Simulation summary

Within r2SCAN meta-GGA, Hg₂ZnSeTe₂ (Cm) is found to have a volume per atom of 31.0 Å3/atom.
Within HSE06 hybrid DFT, Gd2Zr2O7 (P21/c) is found to have a calculated Eg of 5.48 eV.
amorphous Hf₀.₇La₀.₂₃Al₀.₀₇O₀.₈₆₈N₀.₆₅₅ was studied in r²SCAN+rVV10 (remark: a learned potential made the glass), where its harmonic cV at 500 K equals 0.311 J g⁻¹ K⁻¹ and its harmonic cV at 600 K equals 0.321 J g⁻¹ K⁻¹.
Within r2SCAN meta-GGA, YAuAl3 (I4mm) is found to have an ε″ (interband, 3 eV) of 18 and an ε″ (interband, 5 eV) of 6.5.
La₄In₂O (I4/mmm) was studied in r2SCAN meta-GGA (remark: metallic, and in good metals electrons carry most of the heat), where its electronic contribution to the thermal conductivity (WF law, PBEsol, 300 K) equals 6.5 W/m-K, its B/G ratio equals 2.13, its longitudinal wave speed cL equals 3.82 km s⁻¹, its shear wave velocity equals 2.05 km s⁻¹, its average acoustic velocity equals 2.29 km s⁻¹, its Debye characteristic temperature equals 219 K and its κL,min equals 0.45 W/m-K.
Within r2SCAN meta-GGA, Nb3V3Ir2 (R32) is found to have a minimum niobium–vanadium bond distance d_min of 2.48 Å and a minimum vanadium–iridium bond distance d_min of 2.74 Å.
Within r²SCAN with spin–orbit coupling, VAsO₄ (Pnna) is found to have a magnitude of the valence-band spin splitting of 0.00 meV, an α (VB spin splitting) of 0.00 eV Å, a conduction-band spin splitting of 0.00 meV and a spin-splitting strength α in the conduction band of 0.00 eV Å.
Within BEEF-vdW, zircon-type TmPO₄ is found to have an elastic modulus C33 of 365 GPa, an elastic modulus C44 of 77.9 GPa and an elastic modulus C66 of 21.4 GPa. When it is measured, the C44 is 67 GPa (zircon, earlier measurement) and the C66 is 16 GPa (zircon, earlier measurement).